Compound, Symmetry, System, Method, Remark, Result, expt.
Tb2Fe14Ga3C2, "C2/m, #12", -, r²SCAN, 4f moments left out, largest atomic moment 2.85 μB; magnetisation 1.43 T; size of the spin polarisation at Fermi level 0.00 %; lead of parallel spins over the best other order 46 meV per magnetic atom, -
AgBi2VO6, R3, -, r²SCAN, -, "electrons per atom (filled shells, Ag 4d) 9.8; band centre from the valence band top (filled shells, Ag 4d) -1.93 eV; electrons per atom (filled shells, Bi 6s) 1.7; band centre from the valence band top (filled shells, Bi 6s) -8.61 eV; electrons per atom (filled shells, Bi 6p) 1.3; band centre from the valence band top (filled shells, Bi 6p) -4.26 eV", -
"amorphous Ge–Te–Se (27 at.% Ge, 56 at.% Te and 17 at.% Se)", -, -, r²SCAN with HSE06's shift, a learned potential made the glass, refractive index at 1550 nm 3.821, -
Hf3Cu4Ge2, "P-62m, #189", -, PBEsol+SOC, -, electron phonon coupling lambda 0.30; three lowest branches share of lambda 20 %; superconducting temperature 0.00 K; superconducting temperature anisotropic 0.00 K; Sommerfeld coefficient with phonon enhancement 11 mJ/(K² mol of formula units); states of both spins at Fermi level 0.39 per eV per atom, -
L21 Co2HfSn, -, -, GGA-PBEsol, -, "plasma energy (carriers by spin, majority) 3.1 eV; states at Fermi level (carriers by spin, majority) 0.20 per eV per atom; electron phonon coupling lambda (carriers by spin, majority) 0.20; transport electron phonon coupling (carriers by spin, majority) 0.23", -
V4Mn5Ga, "P4/mmm, #123", -, r²SCAN, -, nearest neighbours (V–Mn) 2.55 Å; nearest neighbours (Mn–Ga) 2.62 Å, -
Li8CeS6, "R-3, #148", -, r²SCAN+SOC, -, valence spin splitting 0.00 meV; valence spin splitting coefficient α 0.00 eV Å; conduction spin splitting 0.00 meV; conduction spin splitting coefficient α 0.00 eV Å, -
Fe5GaAl2, "P4/mmm, #123", -, PBEsol+DMFT, -, largest lasting moment of a d shell in the paramagnet 2.204 μB; largest instantaneous moment of a d shell 2.531 μB, -
Cu4AuIn, "C2/m, #12", -, MACE-MPA-0 (machine-learned potential), without LO-TO splitting, highest zone-center phonon 187 cm⁻¹, -
Hf3Ni4As4, "I-42m, #121", -, r²SCAN, -, gap slope with pressure -4.1 meV/GPa; theoretical gap slope with log volume 0.55 eV; theoretical least direct gap slope with log volume 0.66 eV; hydrostatic bulk modulus 135 GPa, -
Y2TeH4, "R-3m, #166", -, r²SCAN, -, static dielectric constant 17.5, -
HfCo4Ag, F-43m, -, r²SCAN, -, log moment slope with log volume 0.92; hydrostatic bulk modulus 175 GPa, -
amorphous Nb0.58La0.42Ox, -, -, r²SCAN+rVV10, a learned potential made the glass, harmonic heat capacity (100 K) 0.189 J/(g K); harmonic heat capacity (150 K) 0.270 J/(g K); harmonic heat capacity (200 K) 0.331 J/(g K); harmonic heat capacity (250 K) 0.375 J/(g K); harmonic heat capacity (300 K) 0.407 J/(g K); harmonic heat capacity (400 K) 0.449 J/(g K), -
Nb6AlSn, Pm-3, -, r²SCAN, -, states at the Fermi level per eV per atom of its element (Nb 4d) 1.43; states at the Fermi level per eV per atom of its element (Al 3p) 0.43; states at the Fermi level per eV per atom of its element (Sn 5s) 0.039; states at the Fermi level per eV per atom of its element (Sn 5p) 0.33, -
HfSnS4, P-3m1, -, r²SCAN+D3(BJ), without LO-TO splitting, highest zone-center phonon 361 cm⁻¹, -
NbV2Ga, "P4/mmm, #123", -, r²SCAN, -, plasma frequency 2.96 eV; rms Fermi velocity 3.17 ×10⁵ m/s; resistivity times mean free path 18.7 ×10⁻¹⁶ Ω m²; lowest plasma frequency 2.01 eV; highest plasma frequency 3.34 eV; resistivity times mean free path along best axis 14.7 ×10⁻¹⁶ Ω m², -
anti-CdCl2-type cesium oxide, "R-3m, #166", -, HSE06@PBE, -, theoretical smallest direct gap 2.883 eV, "smallest direct gap = 2.2 eV (powder, 4.2 K, optical absorption)"
CsFe2Bi2, I4/mmm, -, PET-OMat-S (machine-learned potential), -, lowest optical phonon at the zone centre (negative if imaginary) 48.86 cm⁻¹, -
magnesium chromite, "Fd-3m, #227", -, HSE06, not the ground state, magnetic moment 0.86 μB per atom, -
LaCuIn, "P-62m, #189", -, r²SCAN, -, elastic constant (C11) 97.8 GPa; elastic constant (C12) 36.6 GPa; elastic constant (C13) 58.1 GPa; elastic constant (C33) 103 GPa; elastic constant (C44) 41.5 GPa, -
Zn7P10, "Fdd2, #43", -, r²SCAN, -, powder d 5.08 pm/V; largest d with pump and harmonic polarised alike 8.81 pm/V; Miller ratio 0.004 pm/V, -
B11 TiAu, P4/nmm, -, r²SCAN, -, "rms displacement at 298 K (Ti, c) 0.069 Å; rms displacement at 298 K (Ti, perpendicular to c) 0.071 Å; rms displacement at 298 K (Au, c) 0.072 Å; rms displacement at 298 K (Au, perpendicular to c) 0.079 Å", -
Ba2HgS5, "Pnma, #62", -, r²SCAN+rVV10, -, bulk modulus 37 GPa, -
iron diantimonide, "Pnnm, #58", -, PBEsol+DMFT at 600 K with a fixed double counting, -, "magnetic ions' share of the states at the poorer edge of the gap by DMFT, taken as 0 if there is no gap or a wide band sets it 0.00 %", -
LiAg2SbS4, "Pmn2_1, #31", -, r²SCAN, -, density 4.17 g/cm³; energy above competing phases 8 meV/atom; cohesive energy 3.16 eV/atom, -
C5H12ClNO, "P2_1/c, #14", -, r²SCAN+rVV10, -, energy above hull 95 meV/atom; cohesive energy 4.15 eV/atom; density 1.43 g/cm³, -
Cs3Sn2Cl7, "I4/mmm, #139", -, r²SCAN+rVV10, -, "electrons per atom (filled shells, Cs 5p) 6.0; band centre from the valence band top (filled shells, Cs 5p) -9.06 eV; electrons per atom (filled shells, Sn 5s) 1.9; band centre from the valence band top (filled shells, Sn 5s) -5.82 eV; electrons per atom (filled shells, Sn 5p) 1.4; electrons per atom (filled shells, Cl 3p) 5.6", -
BaSr2O3, "P-3m1, #164", "substitutional F on the O site, Wyckoff 2d, x = 1/3, y = 2/3, z = 0.82, chemical potentials most favourable to this defect", r²SCAN with HSE06 band edges, further charges may be stable, formation energy with Fermi level at valence band top (charge +1) -3.30 eV; formation energy with Fermi level at valence band top (charge 0) 0.85 eV, -
Fe3Ni, "P4/mmm, #123", -, r²SCAN, -, states at the Fermi level per eV per atom of its element (Fe 3d) 0.38; states at the Fermi level per eV per atom of its element (Ni 3d) 0.68, -
CaAcHg2, Fm-3m, -, r²SCAN+rVV10, -, formation energy -0.63 eV per atom, -
MgGa2SiAs4, "I-42m, #121", holes, r²SCAN+SOC, -, Seebeck coefficient at 600 K (doping 1e+18 per cm³) 589 μV/K; Seebeck coefficient at 600 K (doping 1e+19 per cm³) 394 μV/K; Seebeck coefficient at 600 K (doping 1e+20 per cm³) 217 μV/K; Seebeck coefficient at 600 K (doping 1e+21 per cm³) 94 μV/K, -
WCo2Ni, "P4/mmm, #123", "+2.4% uniaxial deformation along [001], cell otherwise fixed", BEEF-vdW, -, "mean Fermi velocity 2.195 10⁵ m/s; energy relative to the unstrained cell 7.408 meV/atom; uniaxial stress, positive in tension 8.501 GPa", -